Calculated properties

Crystal, Space group, System, Method, Remark, Result, expt.
NiPd2Se, Cmcm, "double counting: fixed, bands: pbesol, kelvin: 600", "PBEsol+DMFT at 600 K with no U on the anions and a fixed double counting, paramagnetic", -, "Eg (DMFT, paramagnetic) 0.0 eV; mass enhancement m*/m from DFT+DMFT 1.66; DMFT Sommerfeld coefficient per mole of formula units 8.8 mJ/(mol K²); largest dynamically screened local magnetic moment along a single axis in the paramagnetic phase (DMFT) 0.31 μB; largest equal-time local moment along one axis in DMFT 1.01 μB", -
Pd6CuSb, C2/m, -, r2SCAN meta-GGA, -, magnitude of CQ(Sb) 77.3 MHz; highest Sb NQR frequency 22.5 MHz, -
orthorhombic Cu2CdGeSe4, -, -, r2SCAN meta-GGA, without LO-TO splitting, highest optical phonon frequency at Γ 269 cm^-1, "highest zone-centre phonon 277 cm⁻¹ (powder, 295 K, micro-Raman)"
La2MnFeO6, P-1, -, r2SCAN+U, -, second-order elastic constant C44 67.9 GPa; second-order elastic constant C55 57.9 GPa; second-order elastic constant C66 57.7 GPa; second-order elastic constant C14 -7.9 GPa; second-order elastic constant C15 -22.3 GPa; second-order elastic constant C16 22.7 GPa, -
BaGe2O5, Cmce, temp. 600 K, r2SCAN meta-GGA, -, cutoff frequency for 50% of the phonon heat transport in 100 nm grains 73 cm^-1; cutoff frequency for 90% of the phonon heat transport in 100 nm grains 367 cm^-1, -
VMo5Si2, P-4m2, -, r2SCAN meta-GGA, -, second-order elastic constant C11 491 GPa; second-order elastic constant C12 138 GPa; second-order elastic constant C13 143 GPa; second-order elastic constant C33 482 GPa; second-order elastic constant C44 127 GPa; second-order elastic constant C66 123 GPa, -
Zn3InO4, I-42m, -, r2SCAN meta-GGA, -, E_f -1.5 eV per atom, -
Fm-3m PbSe(110) with an I-42d AgGaTe2(110) overlayer, -, -, r2SCAN+rVV10, -, interfacial work of separation 0.73 J/m²; shortest interatomic distance across the interface 2.42 angstrom; interface dipole Δ 0.56 eV, -
Y3Mg5, Cmmm, -, linear response in r2SCAN, -, electron-phonon coupling constant 0.28, -
Ti3Si, Pmmn, -, r2SCAN meta-GGA, -, 3d-projected electron count per Ti site in the occupied bands 3.0; centre of gravity of the occupied Ti 3d states with respect to the Fermi energy -1.52 eV; 3p-projected electron count per Si site in the occupied bands 3.2; centre of gravity of the occupied Si 3p states with respect to the Fermi energy -3.41 eV, -
Pb3O4, P42/mbc, -, N12, doubtful: it includes the strain energy of another functional's geometry, E_f -1.0 eV per atom, "formation enthalpy -718.6 kJ/mol (298 K, Kubaschewski thermochemical tables)"
BiNiTaO6, P42nm, temp. 600 K, r2SCAN+U, -, cubic anharmonic force as a percentage of the harmonic force at classical thermal displacements 21; four-phonon percentage of the total scattering rate of heat-carrying phonons 10; tunnelling contribution as a percentage of thermal conductivity 15, -
La6P5S, C2/m, "(010) surface, 6.3 Å film", HSE06 hybrid DFT, doubtful: it includes the strain energy of another functional's geometry, specific surface energy 1.5 J/m², -
Ba2SiO4, Pnma, -, r2SCAN meta-GGA, -, position of the strongest infrared absorption band 836 cm^-1; infrared intensity IIR of the strongest IR-active phonon 759 km/mol; total intensity of the IR-active modes 4300 km/mol; wavenumber of the highest-lying longitudinal polar phonon 957 cm^-1, -
LiH4IO6·H2O, P-1, -, r2SCAN+rVV10, -, energy above hull (E_hull) 20 meV/atom; crystal binding energy relative to isolated atoms 3.44 eV per atom; theoretical density 3.19 g/cc; formation enthalpy with spin-orbit coupling -0.969 eV per atom, -
La4IrSe3, Cmmm, -, optB86b-vdW, -, average volume per atom 28 Å^3/atom, -